BaSrPb2Sb2O in Imm2, orthorhombic by hybrid DFT (HSE06) => computed energy band gap 0.55 eV
CdInSbTe in R3m, rhombohedral by hybrid DFT (HSE06) => computed energy band gap 0.82 eV
NbSn4S6Se4 in P3m1 by r2SCAN+D3(BJ) => computed energy band gap 0.00 eV
K3FeF6 in Fm-3m, cubic by hybrid DFT (HSE06) => computed energy band gap 5.42 eV
Xe in Im-3m by r2SCAN+D3(BJ) => computed energy band gap 6.94 eV [measured: Xe (fcc, Fm-3m): band gap = 9.3 eV]
RaGdCuO2(BO3) in P4bm, tetragonal by hybrid DFT (HSE06) => computed energy band gap 2.80 eV
Ni3Al2Te2 in R-3m, rhombohedral by DFT-PBEsol => computed energy band gap 0.00 eV
AgIn0.75Al0.25Te2 in I-42d, random alloy by hybrid DFT (HSE06) => computed energy band gap 1.21 eV
TiAlCu3 in R-3m, rhombohedral, R-3m-type order, 37% pairs of dissimilar atoms by BEEF-vdW => computed energy band gap 0.00 eV
ordered Mg0.2Zn0.8Se0.4Te0.6 in I-4m2, tetragonal by HISS => computed energy band gap 2.51 eV
NiAl5 in P4/mmm by DFT (LDA) => computed energy band gap 0.00 eV
MgIrSi2 in Cmcm, orthorhombic by DFT (r2SCAN) => computed energy band gap 0.00 eV
Cu6SnMoS8 in F-43m, cubic, applied [110]–[001] shear of +1.8% by B3PW91 => computed energy band gap 2.13 eV
V2Pd3 in Cmcm, orthorhombic by DFT (r2SCAN) => computed energy band gap 0.00 eV
Na3ScBr6 in P-31c, trigonal by hybrid DFT (HSE06) => computed energy band gap 4.81 eV
Bi3S4 in R-3m, -0.8% biaxial strain in the (0001) plane by HISS => computed energy band gap 0.00 eV
γ-CuBr by r2SCAN+D4 => computed energy band gap 0.93 eV [measured: band gap = 3.07 eV (1.6 K)]
BaNiO2 in Cmcm, +1.2% shear strain between [001] and [010] by revTPSS => computed energy band gap 0.70 eV
L12 CrNi3 in Pm-3m by rev-vdW-DF2 => computed energy band gap 0.00 eV
C12H10AgN3O5 in C2 by r2SCAN+rVV10 => computed energy band gap 2.07 eV
CaLaPd2As2 in P-3m1, trigonal, +2.4% axial strain in the [11-20] direction by hybrid DFT (HSE06) => computed energy band gap 0.00 eV
BaLaTi2S5 in P4/mmm by hybrid DFT (HSE06) => computed energy band gap 0.00 eV
RuV2O5 in P-1 by hybrid DFT (HSE06) => computed energy band gap 1.04 eV
SrSc2O4 in Ama2, orthorhombic by SCAN => computed energy band gap 3.94 eV